DFT results

DFT-r2SCAN gives TlHg2RhF6 (P-1) a mass density of 8.16 g/cm3 and a cohesion energy of 3.00 eV per atom.
DFT-PBEsol gives ordered Sc0.5Al0.5N (R3m) a minimum optical phonon frequency ω_min at the Γ point (imaginary modes negative) of 161.6 cm^-1.
r2SCAN+rVV10 gives LaMgAl (Imma) a magnetic moment per atom of 0.0 μB/atom.
r2SCAN+rVV10 gives Sr2CuAlO4 (P4/mmm) an E_compound − E_competing phases of 32 meV/atom.
DFT-PBEsol gives In4Sb3N (P-43m) a bulk modulus B of 54 GPa.
DFT-r2SCAN gives GdPtP (P-6m2) a magnetic moment per atom of 2.4 μB/atom.
vdW-DF3-opt2 predicts that TiP2S6 (Fdd2) has a mass density of 2.28 g/cm3 and an E_compound − E_competing phases of -5 meV/atom.
DFT-r2SCAN gives ReO3-type UO3 a ΔEf of -3.2 eV per atom. Experiment gives it a formation enthalpy of -1209 kJ/mol (δ, 298.15 K).
DFT-PBE predicts that ordered Ta0.5Nb0.5VO5 (Pm) (+1.12% shear deformation between [010] and [100]) has a mh* (harmonic average over directions) of 2.656 m0, a ΔE vs. the undeformed cell of 0.250 meV/atom and a stress in shear of 0.470 GPa.
r2SCAN+rVV10 predicts that CsTaAs2 (C2/c) has a mass density of 5.37 g/cm3, an E_compound − E_competing phases of 256 meV/atom, a cohesion energy of 4.19 eV per atom and a DOS(EF) of 0.00 per eV per atom.
DFT-r2SCAN predicts that SbIF2 (Cm) has a calculated Kane energy parameter of the lowest vertical band-to-band transition of 0.01 eV.
DFT-r2SCAN gives Li7Mg2F11 (P1) a ΔEf of -3.3 eV per atom.
DFT-PBEsol predicts that B1 TaC (-1.6% biaxial strain parallel to (001)) has a minimum optical phonon frequency ω_min at the Γ point (imaginary modes negative) of 533.5 cm^-1, a ρab (phonon-limited, 300 K) of 12.12 micro-ohm cm, a phonon-limited resistivity along the c axis at 300 K of 16.56 micro-ohm cm, a total EPC strength λ of 0.728 and an electronic mean free path at T = 300 K of 5.294 nm. Experiment gives unstrained TaC (Fm-3m) a resistivity of 25 μΩ cm (298 K) and an electron–phonon coupling constant of 0.62. Experiment gives unstrained TaC (NaCl type, Fm-3m) a resistivity of 30 μΩ cm.
DFT-r2SCAN gives YbScIr4 (F-43m) a mass density of 16.00 g/cm3, a cohesion energy of 6.52 eV per atom and a DOS(EF) of 1.28 per eV per atom.
HSE06 defect energies in mass-action equilibrium predicts that CuScO2 doped to 10^20.07 cm⁻³ with magnesium, grown at 1100 °C in 10^−2 bar of hydrogen with anion and copper shares of 0.53 and 1 respectively, and subsequently annealed at 775 °C (remark: hydrogen from H2 or its compound with the anion, whichever gives it the lower chemical potential) has a log10 of the free hole concentration p in cm⁻³ of 19.18, a compensating charge density (log10 of the value in cm⁻³) of 17.37 and a chemical potential excess over saturation of -0.0326 eV.
DFT-PBE gives Sc3Ti(BO3)4 (R32) a max. atomic moment of 0.69 μ_B, a net magnetization of 0.06 T and an energy change from FM to the most stable non-FM ordering of 0.0 meV per magnetic atom.
DFT-PBEsol predicts that Hf2CSn MAX phase has a calculated bandgap energy of 0.0 eV.
DFT-HSE06 gives Fr2TaOF5 (Cmc21) a calculated smallest direct gap of 6.76 eV.
r2SCANh gives RaTiO3 (P4mm) a ΔEf of -3.3 eV per atom.
DFT-r2SCAN gives zinc-blende CdSe (F-43m) a V/N of 29 Å3/atom. In the lab, CdSe (P63mc) shows a volume of 28.05 Å³/atom (diffraction).
r2SCAN+rVV10 gives CrBr2 (C2/m) a V/N of 26 Å3/atom.
r2SCAN+rVV10 gives MnSc4S5 (I4/m) a mean Li half-cell voltage on discharge to 0.05 V of 0.27 V, a Li storage capacity down to 0.05 V of 678 mAh/g and a ΔV/V0 after Li uptake to a lower cutoff of 0.05 V of 95 %.
DFT-r2SCAN gives Ba2Pd2Pb (C2/c) a V/N of 29 Å3/atom.
anisotropic Eliashberg theory in r2SCAN gives LaRh3B2 (P6/mmm) an anisotropic Eliashberg Tc (r2SCAN) of 7.6 K. Experiment gives LaRh3B2 (P6/mmm) a superconducting temperature of 2.7 K (CeCo3B2 type).
r2SCAN linear response, Monte Carlo gives Mn2Ni6H (Fm-3m) (transition: Curie) a Curie point from linear-response theory of 1450 K.
DFT-PBEsol gives NaCl (-0.75% biaxial strain parallel to (001)) a minimum optical phonon frequency ω_min at the Γ point (imaginary modes negative) of 164.9 cm^-1.
the Bethe-Salpeter equation for an X-ray absorption spectrum (on r2SCAN's bands) gives (BF3)2(PF3) (P3m1) a Bethe–Salpeter P 1s photoabsorption cross section at the lowest-energy peak of 1.273 Mb.
DFT-r2SCAN predicts that SrPbO2 (Pma2) has a calculated bandgap energy of 1.6 eV.
PET-OMAD-S (machine-learned potential) gives CaCu2Si2 (I4/mmm) a bulk modulus B of 96 GPa. Experimentally, it has a bulk modulus of 93 GPa.
r2SCAN+rVV10 predicts that Ta2TcSe6 (Cm) has a mass density of 8.08 g/cm3, an E_compound − E_competing phases of -46 meV/atom, a cohesion energy of 5.26 eV per atom and a DOS(EF) of 0.46 per eV per atom.
DD-r2SCANH with spin-orbit coupling gives Na2PdF4 (P21/c) a calculated bandgap energy of 6.8 eV.
DFT-PBEsol gives rocksalt HfC (Fm-3m) a ΔEf of -1.0 eV per atom. Experimentally, HfC (Fm-3m) has a formation enthalpy of -208 kJ/mol (fcc metal sublattice, 298 K).